DFT results

## layered Li$_{2}$MnO$_{3}$ (C2/m)
HSE06 results
theoretical minimum vertical gap between the valence and conduction bands: 4.23 eV
experimental value: band gap 2.17 eV (powder, diffuse reflectance)

## scheelite HoVO$_{4}$
HSE06 results
remark: 4f levels left out
theoretical minimum vertical gap between the valence and conduction bands: 4.32 eV
experimental value: HoVO4 (I41/amd): band gap 3.79 eV (optical absorption)